Within r²SCAN+rVV10, Rb3ZnBr5 [Pnma, orthorhombic] is found to have a S_vib(50 K) of 112.5 J/(mol K), a S_vib(100 K) of 230.4 J/(mol K), a S_vib(200 K) of 372.6 J/(mol K), a S_vib(298 K) of 459.9 J/(mol K), a S_vib(600 K) of 614.7 J/(mol K) and a S_vib(1000 K) of 729.0 J/(mol K). Within r²SCAN, Ca5Ag [Pnma, orthorhombic] is found to have an E_hull of 5 meV per atom, a cohesive energy of 2.33 eV/atom, a N(EF) of 0.99 per eV per atom, a bare electronic specific heat coefficient γ of 13.98 mJ/(mol K²) and a theoretical density of 2.27 g/cm3. Within r²SCAN, ScMgHfZr3 [P21/m] is found to have an E_hull of 97 meV per atom, a cohesive energy of 4.80 eV/atom, a N(EF) of 0.80 per eV per atom, a bare electronic specific heat coefficient γ of 11.34 mJ/(mol K²), a theoretical density of 6.13 g/cm3 and a formation energy per atom including spin-orbit coupling of 0.060 eV/atom. SrIrO3 [Cmcm, orthorhombic] was studied in r²SCAN, where its E_hull equals 0.0 meV per atom, its cohesive energy equals 5.33 eV/atom, its N(EF) equals 0.27 per eV per atom, its bare electronic specific heat coefficient γ equals 3.25 mJ/(mol K²), its theoretical density equals 8.86 g/cm3 and its formation energy per atom including spin-orbit coupling equals -1.866 eV/atom. Measurements on SrIrO3 (C2/c) find a Sommerfeld coefficient of 7 mJ/(mol K²) (roughly, from the heat capacity, on a polycrystal). amorphous Co74B20P6 was studied in r²SCAN (remark: a learned potential made the glass), where its vibrational entropy at 300 K equals 2.96 k_B per atom and its zero-point vibrational energy (ZPVE) equals 49.7 meV per atom. Within r²SCAN, La2Ir5P2 [P4/mmm] is found to have an E_hull of 143 meV per atom, a cohesive energy of 6.41 eV/atom, a N(EF) of 0.27 per eV per atom, a bare electronic specific heat coefficient γ of 5.67 mJ/(mol K²), a theoretical density of 13.68 g/cm3 and a formation energy per atom including spin-orbit coupling of -0.802 eV/atom. Within PBEsol+DMFT, V2Co5Ni [I4/mmm, tetragonal] is found to have a Sommerfeld coefficient γ of 33.816 mJ/(mol K²). Within PBEsol+DMFT, Co3PtNi2 [P3m1, trigonal] is found to have a Sommerfeld coefficient γ of 97.02 mJ/(mol K²). Within r²SCAN+rVV10, melt-quenched amorphous silicon-nitrogen-hydrogen (84 at.% Si, 8 at.% N and 8 at.% H, 2.337 g/cm3) (remark: a learned potential made the glass) is found to have a vibrational entropy at 300 K of 2.20 k_B per atom and a zero-point vibrational energy (ZPVE) of 76.1 meV per atom. Within r²SCAN, Sc3Ag4Ge2 [P-62m, hexagonal] is found to have an E_hull of 38 meV per atom, a cohesive energy of 3.96 eV/atom, a N(EF) of 0.39 per eV per atom, a bare electronic specific heat coefficient γ of 8.28 mJ/(mol K²) and a theoretical density of 7.00 g/cm3. Within PBEsol+DMFT, VFeRhPt [Pmmm, orthorhombic] (ε = +1% along [001], all other strain components zero) is found to have a Sommerfeld coefficient γ of 36.364 mJ/(mol K²). AgNi4Sn [F-43m, cubic] was studied in PBEsol+DMFT, where its Sommerfeld coefficient γ equals 26.868 mJ/(mol K²). Within r²SCAN, amorphous Fe65B25Si10 (remark: a learned potential made the glass) is found to have a vibrational entropy at 300 K of 2.78 k_B per atom and a zero-point vibrational energy (ZPVE) of 54.3 meV per atom. Within r²SCAN, Ag3Sn2Ge3P6 [I-43m] is found to have a S_vib(50 K) of 62 J/(mol K), a S_vib(100 K) of 165 J/(mol K), a S_vib(200 K) of 333 J/(mol K), a S_vib(298 K) of 454 J/(mol K), a S_vib(600 K) of 686 J/(mol K) and a S_vib(1000 K) of 861 J/(mol K). Within r²SCAN, Ti12CuGa3 [P4/mmm, tetragonal] is found to have an E_hull of 30 meV per atom, a cohesive energy of 4.54 eV/atom, a N(EF) of 0.84 per eV per atom, a bare electronic specific heat coefficient γ of 31.8 mJ/(mol K²) and a theoretical density of 5.48 g/cm3. Co2P2O7 [P21/c, monoclinic] was studied in r²SCAN+U, where its isochoric molar heat capacity at 50 K equals 28 J/(mol K), its isochoric molar heat capacity at 100 K equals 75 J/(mol K), its isochoric molar heat capacity at 200 K equals 141 J/(mol K), its isochoric molar heat capacity at 298 K equals 182 J/(mol K), its isochoric molar heat capacity at 600 K equals 238 J/(mol K) and its isochoric molar heat capacity at 1000 K equals 258 J/(mol K). Within r²SCAN+rVV10, amorphous Zn56Sn44 oxide (remark: a learned potential made the glass) is found to have a vibrational entropy at 300 K of 2.61 k_B per atom and a zero-point vibrational energy (ZPVE) of 63.2 meV per atom. Within r²SCAN, MgAu12In3 [P4/mmm, tetragonal] is found to have an E_hull of 27 meV per atom, a cohesive energy of 3.31 eV/atom, a N(EF) of 0.32 per eV per atom, a bare electronic specific heat coefficient γ of 12.0 mJ/(mol K²), a theoretical density of 15.64 g/cm3 and a formation energy per atom including spin-orbit coupling of -0.185 eV/atom. CuCoCrO4 [P4122, tetragonal] was studied in r²SCAN+U, where its S_vib(50 K) equals 6.3 J/(mol K), its S_vib(100 K) equals 23.1 J/(mol K), its S_vib(200 K) equals 66.5 J/(mol K), its S_vib(298 K) equals 110.6 J/(mol K), its S_vib(600 K) equals 212.1 J/(mol K) and its S_vib(1000 K) equals 296.1 J/(mol K). Within PET-OMAD-S (machine-learned potential), InNbO4 [Cmcm, orthorhombic] is found to have a wavenumber of the lowest-lying optical phonon at the Brillouin zone centre (negative if imaginary) of 100.7 1/cm, a mean coefficient of linear thermal expansion at T = 300 K of 1.125 ppm/K, a heat-capacity-weighted average of the mode Grüneisen parameters at 300 K of 0.098, a Cp(300 K) of 115.02 J/(mol K) and a S(298.15 K) of 126.66 J/(mol K). Within PBEsol+DMFT, Zr6FeSb2 [P-62m, hexagonal] is found to have a Sommerfeld coefficient γ of 26.451 mJ/(mol K²). Within r²SCAN, CuAl2Se4 [P-42m, tetragonal] is found to have an E_hull of 43 meV per atom, a cohesive energy of 3.77 eV/atom, a N(EF) of 0.60 per eV per atom, a bare electronic specific heat coefficient γ of 9.94 mJ/(mol K²) and a theoretical density of 4.40 g/cm3. Within r²SCAN+rVV10, La4NBr5 [C2/m, monoclinic] is found to have an E_hull of 35 meV per atom, a cohesive energy of 4.87 eV/atom, a N(EF) of 0.08 per eV per atom, a bare electronic specific heat coefficient γ of 2.0 mJ/(mol K²) and a theoretical density of 5.53 g/cm3. melt-quenched amorphous Si0.49Al0.34Ca0.17O1.66 was studied in r²SCAN+rVV10 (remark: a learned potential made the glass), where its vibrational entropy at 300 K equals 1.82 k_B per atom and its zero-point vibrational energy (ZPVE) equals 94.4 meV per atom.